orthorhombic NpBeB4 in Pbam, no. 55 / r2SCAN / D_calc: 8.42 g cm⁻³ / energy relative to the most stable decomposition products: 111 meV per atom / cohesive energy E_c: 5.87 eV/atom / DOS at E_F: 0.34 per eV per atom
Cd2CoFeO6 in R-3 / r2SCAN+U / D_calc: 6.94 g cm⁻³ / energy relative to the most stable decomposition products: 135 meV per atom / DOS at E_F: 0.26 per eV per atom
tetragonal MgGa2S4 in I-42m, no. 121 / r2SCAN+rVV10 / net magnetization: 0.00 μ_B/atom
tetragonal BeZnS2 in P-4m2, no. 115 / HSE06 / computed electronic band gap: 4.08 eV
monoclinic BiSb5Te9 in Cm, no. 8, 2D sheet, 1 layer / PBE+D3(BJ) / energy of cleavage: 0.45 J m⁻²
cubic Ti3CdC in Pm-3m, no. 221 / r2SCAN / computed electronic band gap: 0.00 eV
orthorhombic ZrAlSi in Cmcm, no. 63 / r2SCAN with the coupling to phonons / electronic heat capacity coefficient γ_el (r2SCAN functional): 4.42 mJ/(mol K²)
orthorhombic Ge2ON2 in Cmc21, no. 36 / r2SCAN / K_0: 85 GPa
InTe, sheet / HSE06@PBE / computed electronic band gap: 2.30 eV
trigonal TaWC in P3m1, no. 156 / r2SCAN / lowest ω_opt(Γ) (< 0 if imaginary): 137.8 cm-1 / ρ_ab (phonon-limited, 300 K): 13.23 uOhm cm / phonon-induced electrical resistivity in the c direction at 300 K: 10.09 uOhm cm / λ: 0.375 / electron mean free path λ (300 K): 9.563 nm
Hf2ZrC3 in I4/mmm / rSCAN / mean atomic volume: 12.6 A^3/atom
cubic Nb6InPt in Pm-3, no. 200, 1 + 1 superlattice / rev-vdW-DF2 (remark: doubtful: it includes the strain energy of another functional's geometry) / enthalpy of formation: -0.20 eV/atom
HO–Si(O)–CH2–Si–CN surface dimer (strain ε = +1%) / VASP (PBE, half hole) / N 1s chemical shift: -0.86 eV / Si 2p core-level shift of the right atom: 0.92 eV
NiAs-type VP / r2SCAN / mean atomic volume: 14.0 A^3/atom [experiment: volume = 13.62 Å³/atom (diffraction)]
tetragonal ordered TiPtGe0.5Si0.5 in P-4m2, no. 115 / PBEsol (remark: doubtful) / one-third of the trace of the high-frequency dielectric tensor: 18.55 / κ_l,avg (300 K): 25.40 W m-1 K-1 / in-plane (⊥ c) lattice thermal conductivity at 300 K: 25.99 W m-1 K-1 / c-axis κ_lat at 300 K: 24.22 W m-1 K-1 / lattice thermal conductivity (κ_xx + κ_yy + κ_zz)/3 at 300 K with one isotope per element: 26.19 W m-1 K-1 / long-wavelength refractive index n_∞ averaged over polarisation directions: 4.308
hexagonal ordered Ge0.5Si0.5 in P63mc, no. 186 / r2SCAN / highest hole effective mass in any crystal direction: 0.56 m₀ / hole density-of-states effective mass: 0.66 m₀ / energy separation to the next band at the valence band maximum: 0.00 eV / minimum splitting between the top two valence bands near the VBM: 0.00 eV / complexity factor N_v*K* for electrons: 17.1
ferroelectric LiNbO3 in R3c / PBE0@PBE / computed electronic band gap: 6.15 eV [experiment: band gap = 4.2 eV (trigonal, single crystal)]
hexagonal ScAuGe in P63mc, no. 186, -1% biaxial strain in the (0001) plane / LDA (remark: doubtful) / N(E) within ~0.2 eV of E_F: 0.183 states/eV per atom
trigonal HgTlBi in P3m1, no. 156, wavelength: 800, thickness: 10 / PBEsol / minimum principal-axis plasma energy ħω_p,min: 6.92 eV / reflectance R at λ = 800 nm: 76 % / plasmonic quality factor −ε_1/ε_2 at 800 nm: 0.94 / L*: 86 / a* value: 2 / CIE b*: -6
ReMnRu in Amm2 / r2SCAN / D_calc: 13.73 g cm⁻³ / cohesive energy E_c: 5.68 eV/atom / DOS at E_F: 0.711 per eV per atom
rhombohedral KIO3 in R3c, no. 161 / HSE06 / net magnetization: 0.00 μ_B/atom
B1 ScN, +1% uniaxial strain along [001] / r2SCAN / computed direct gap E_g,dir: 1.282 eV [experiment: unstrained ScN (rock-salt, Fm-3m): smallest direct gap = 2.1 eV]
orthorhombic Sr3Co2O5Cl2 in Ccce, no. 68 / r2SCAN+U / computed minimum direct band gap: 1.84 eV
LiMnCrO4 in Imma / r2SCAN / largest atomic magnetic moment: 2.54 μB / saturation magnetic polarisation J_s: 0.00 T / lowest energy among non-FM spin configurations, referenced to FM: -23 meV per magnetic atom